Measurements on AgBiTe2 (P-3m1) find a volume of 29.89 Å³/atom (diffraction). DFT (PBEsol) gives AgBiTe₂ in P3m1, no. 156 a cell volume per atom of 30.6 Å³ per atom.
r2SCAN+D4 gives BiRhS in Pca2₁, no. 29 a cell volume per atom of 19.6 Å³ per atom.
DFT-LDA gives orthorhombic Ca₂Si in Pnma, no. 62 a cell volume per atom of 25.4 Å³ per atom.
When K2Zr(BO3)2 (R-3m) is measured, the volume is 12.83 Å³/atom (diffraction). DFT (r2SCAN) gives K2Zr(BO3)2 in R-3m a cell volume per atom of 12.8 Å³ per atom.
As measured, TlBr (Pm-3m) has a volume of 31.52 Å³/atom (diffraction). rev-vdW-DF2 predicts that TlBr in I4₁md, no. 109 has a cell volume per atom of 35.9 Å³ per atom.
DFT (r2SCAN) predicts that KTa₃O₅F₆ in R32, no. 155 has a cell volume per atom of 17.3 Å³ per atom.
DFT (r2SCAN) predicts that Al₃SiO₅N in P1, no. 1 has a cell volume per atom of 8.4 Å³ per atom.
When ZrP2 (Pnma) is measured, the volume is 16.69 Å³/atom (diffraction). WC predicts that ZrP₂ in P6/mmm, no. 191 has a cell volume per atom of 16.2 Å³ per atom.
PET-MAD-S 1.6 (machine-learned potential) predicts that ordered AlP₀.₅Sb₀.₅ in P3m1, no. 156 (at 0.5 GPa) has a cell volume per atom of 24.6 Å³ per atom.
PET-OMat-S (machine-learned potential) gives B₆P in R3̄m, no. 166 a cell volume per atom of 8.8 Å³ per atom.
DFT (r2SCAN) predicts that SrCoO₂ in Cmmm, no. 65 has a cell volume per atom of 13.2 Å³ per atom.
DFT (r2SCAN) gives Fe₃Co₂RhSi₂ in P4̄m2, no. 115 a cell volume per atom of 11.5 Å³ per atom.
In the lab, RbAu (Pm-3m) shows a volume of 34.64 Å³/atom (diffraction). DFT (PBE) predicts that RbAu in Fm3̄m, no. 225 has a cell volume per atom of 45.3 Å³ per atom.
As measured, unstrained CdTe (F-43m) has a volume of 34.01 Å³/atom (diffraction). Stillinger-Weber (force field) gives cubic CdTe in F4̄3m, no. 216 (ε_biax = +1.5% in the (111) plane) a cell volume per atom of 35.1 Å³ per atom.
DFT (r2SCAN) gives ScTaS₂ in P6̄m2, no. 187 a cell volume per atom of 16.4 Å³ per atom.
Measurements on Al2MgO4 (Fd-3m) find a volume of 9.87 Å³/atom (diffraction). MACE-MPA-0 (machine-learned potential) predicts that Al₂MgO₄ spinel has a cell volume per atom of 9.7 Å³ per atom.
r2SCAN+rVV10 predicts that Y₂CI₂ in P3̄m1, no. 164 has a cell volume per atom of 27.0 Å³ per atom.
In the lab, CaCO3 (Pnma) shows a volume of 11.35 Å³/atom (diffraction). MACE-MPA-0 (machine-learned potential) gives CaCO₃ in Pnma, no. 62 a cell volume per atom of 12.8 Å³ per atom.
DFT (r2SCAN) gives VMoN2 in Imm2 a cell volume per atom of 9.3 Å³ per atom.
r2SCAN+rVV10 predicts that BaBePH in P3m1 has a cell volume per atom of 17.2 Å³ per atom.
Experimentally, GeTe (Fm-3m) has a volume of 26.81 Å³/atom (diffraction). DFT (r2SCAN) gives rhombohedral GeTe a cell volume per atom of 27.9 Å³ per atom.
r2SCAN+U gives Cs₂Li₃Mn₃O₈ in F222, no. 22 a cell volume per atom of 20.2 Å³ per atom.
DFT (PBE) gives Pb₂YF₇ in Immm, no. 71 a cell volume per atom of 14.9 Å³ per atom.
DFT (r2SCAN) predicts that AcPd₃H in Pm3̄m, no. 221 has a cell volume per atom of 16.4 Å³ per atom.
When unstrained ZrN (Fm-3m) is measured, the volume is 11.99 Å³/atom (diffraction). CHGNet 0.3.0 (machine-learned potential) gives rock-salt ZrN in Fm-3m (-2% biaxial strain in the (001) plane) a cell volume per atom of 12.1 Å³ per atom.
Experiment gives unstrained Mg3Sb2 (P-3m1) a volume of 26.18 Å³/atom (diffraction). DFT (PBE) predicts that Mg3Sb2 in P-3m1 (+1.5% biaxial strain in the (0001) plane) has a cell volume per atom of 27.6 Å³ per atom.
Measurements on VO (Fm-3m) find a volume of 8.57 Å³/atom (diffraction). r2SCAN+U predicts that VO in P3m1 has a cell volume per atom of 10.1 Å³ per atom.
DFT (PBE) predicts that Hf₂TiN₃ in I4/mmm, no. 139 has a cell volume per atom of 11.2 Å³ per atom.
DFT (r2SCAN) gives HfNbSb in Pnma, no. 62 a cell volume per atom of 20.6 Å³ per atom.
r2SCAN+rVV10 gives Fe₃Te in P4/nmm, no. 129 a cell volume per atom of 17.9 Å³ per atom.
DFT (r2SCAN) predicts that KV₂P₂ in I4/mmm, no. 139 has a cell volume per atom of 20.9 Å³ per atom.
r2SCAN+rVV10 gives TlBiF4 in P4/mmm a cell volume per atom of 17.3 Å³ per atom.